DFT results

## RhPtNi2 (No. 119), (100) surface plane, 3.6 Å film
PBEsol+DMFT results
computed band-gap energy: 0.00 eV

## Y4Pt3Ga (No. 25)
DFT-r2SCAN results
elastic shear modulus: 32 GPa
Young's modulus: 87 GPa

## CaSnSe2F (No. 129)
r2SCAN+rVV10 results
avg. Bader vol. (Ca): 12.4 Å^3
avg. Bader vol. (Sn): 21.1 Å^3
avg. Bader vol. (Se): 32.4 Å^3
avg. Bader vol. (F): 12.7 Å^3

## CaPtAs2O8 (No. 12)
DFT-r2SCAN results
unit cell dimension a: 8.006 Å
b lattice parameter: 5.460 Å
lattice constant c: 7.125 Å
D_calc: 5.473 g/cm3
average nearest-neighbor distance ⟨dNN⟩: 1.769 Å
β (conventional cell): 91.73 °

## C6H6N2OS2 (No. 4), at 0.5 GPa
vdW-DF2 results
computed band-gap energy: 1.61 eV

## NiIrF6 (No. 148)
r2SCAN+U results
Curie temperature TC: 41 K
magnetic ordering temperature in the mean-field approximation: 53 K
ΘCW: 48 K
spin wave (SW) bandwidth WSW: 35 meV
spin-wave stiffness coefficient: 52 meV Å²
micromagnetic exchange constant: 0.64 pJ/m

## La3PuO4Cl4 (No. 25)
r2SCAN+U results
energy above the convex hull: 2 meV/atom
D_calc: 6.19 g/cm3

## Y2ScInN4 (No. 65), +2.4% biaxial strain in the (001) plane
TM results
elastic strain energy: 16.75 meV/atom
mean in-plane stress σ∥ (positive = tensile): 8.477 GPa

## CoNi2Ga (No. 123)
DFT-r2SCAN results
average volume per atom: 11.3 Å³ per atom

## PbC10N2H8Br2 (No. 12)
r2SCAN+rVV10 results
me*: 3.50 mₑ

## HfB12 (No. 225)
DFT-r2SCAN results
volume-specific absorption cross-section σ_abs/V of a small sphere in H₂O (400–700 nm): 23 μm²/μm³
volume-specific absorption cross-section σ_abs/V of a small sphere in H₂O (700–1350 nm): 7.8 μm²/μm³

## BiMg4Ga7Sn4N16 (No. 82)
r2SCANh results
computed Eg (with SOC): 0.51 eV
D_calc: 5.96 g/cm3
signed distance to the hull of all other phases (positive above): 149 meV/atom

## La2Y3Au4 (No. 14)
DFT-r2SCAN results
electron occupation of the 5d subshell per lanthanum atom: 2.2
centroid of the occupied La 5d PDOS (EF = 0): -1.88 eV
electron occupation of the 4f subshell per lanthanum atom: 0.1
centroid of the occupied La 4f PDOS (EF = 0): -1.72 eV
electron occupation of the 4d subshell per yttrium atom: 2.1
centroid of the occupied Y 4d PDOS (EF = 0): -2.16 eV

## LuScO3 (No. 62), (001) surface plane, 10.6 Å film
DFT-PBEsol results
surface electron affinity χ: 2.33 eV

## CaMgSnO4 (No. 74)
DFT-r2SCAN results
C44: 66.1 GPa
C55: 62.0 GPa
C66: 19.7 GPa

## InTe (No. 71)
DFT-PBEsol results
computed band-gap energy: 0.00 eV
measured: InTe (I4/mcm): band gap = 0.22 eV (polycrystal, optical absorption)

## Sr4PtO6 (R-3c)
DFT-HSE06 results
computed band-gap energy: 3.97 eV

## Mn3Ge (No. 221), spins parallel
DFT-PBEsol results
unit cell dimension a: 3.595 Å
D_calc: 8.490 g/cm3
average nearest-neighbor distance ⟨dNN⟩: 2.542 Å

## NbW9 (No. 2), (1-12) surface plane
DFT-r2SCAN results
workfunction: 4.76 eV

## Y2Ru2O7 (No. 227)
r2SCAN+DMFT at 600 K, paramagnetic results
largest instantaneous local magnetic moment along one axis from DMFT: 2.03 μB
largest long-lived local moment along one axis in paramagnetic DMFT: 1.62 μB
Eg (DMFT, paramagnetic): 0.0 eV

## MnInSn (No. 47)
DFT-PBEsol results
average volume per atom: 20.6 Å³ per atom

## C6H11NO4 (No. 5)
r2SCAN+rVV10 results
C11: 58.7 GPa
C12: 15.2 GPa
C13: 13.9 GPa
C22: 27.6 GPa
C23: 7.2 GPa
C33: 27.6 GPa

## CaRhBi3 (No. 38)
r2SCAN+rVV10 results
absorptive part of the interband relative permittivity at 3 eV: 13
absorptive part of the interband relative permittivity at 5 eV: 6.3

## CuNiRhO4 (No. 74)
r2SCAN+U results
plasma energy: 1.50 eV
root-mean-square Fermi velocity: 1.71 ×10⁵ m/s
product of electrical resistivity ρ and carrier mean free path λ: 39.9 ×10⁻¹⁶ Ω m²
minimum plasma frequency: 1.40 eV
largest principal plasma frequency: 1.66 eV
resistivity × MFP along the best axis: 31.8 ×10⁻¹⁶ Ω m²

## Ba7In2Se6F8 (C2/m)
DFT-r2SCAN results
average volume per atom: 24.3 Å³ per atom
measured: volume = 23.82 Å³/atom (153 K, diffraction)

## Co2RhNi3Mg6 (Immm), +2% biaxial strain in the (001) plane, other dimensions held
DFT-r2SCAN results
lowest zone-center optical phonon frequency (negative if imaginary): 77.71 cm⁻¹

## Sr3Mg4Sn4 (No. 71)
DFT-r2SCAN results
plasma energy: 1.45 eV
root-mean-square Fermi velocity: 4.16 ×10⁵ m/s
product of electrical resistivity ρ and carrier mean free path λ: 105 ×10⁻¹⁶ Ω m²
minimum plasma frequency: 0.68 eV
largest principal plasma frequency: 2.04 eV
resistivity × MFP along the best axis: 61.4 ×10⁻¹⁶ Ω m²

## Cs3RbAg2As2 (No. 6)
DFT-HSE06 results
computed band-gap energy: 1.61 eV

## Si0.875Sn0.125/Si0.5Ge0.5 on Si0.5Ge0.5(110)
HSE06+SOC results
CBO (Si0.5Ge0.5 − Si0.875Sn0.125): 0.238 eV
VBO (Si0.875Sn0.125 − Si0.5Ge0.5): -0.018 eV
computed bandgap of Si0.875Sn0.125: 0.771 eV
computed bandgap of Si0.5Ge0.5: 0.991 eV

## čejkaite (Na4UO2(CO3)3) (No. 9)
DFT-r2SCAN results
remark: without LO-TO splitting
top zone-centre optical mode: 1648 cm⁻¹

## MnBi2S4 (C2/m), spins ferromagnetic
DFT-r2SCAN results
unit cell dimension a: 12.71 Å
b lattice parameter: 3.920 Å
lattice constant c: 14.89 Å
D_calc: 5.940 g/cm3
average nearest-neighbor distance ⟨dNN⟩: 2.592 Å
β (conventional cell): 115.0 °

## CsSb2S4 (No. 2)
r2SCAN+rVV10 results
EFG Vzz (Cs): -4.90 ×10²¹ V/m²
EFG asymmetry parameter η at the Cs site: 0.33
magnitude of the Cs quadrupole coupling constant: 0.407 MHz
highest NQR transition frequency for Cs: 0.086 MHz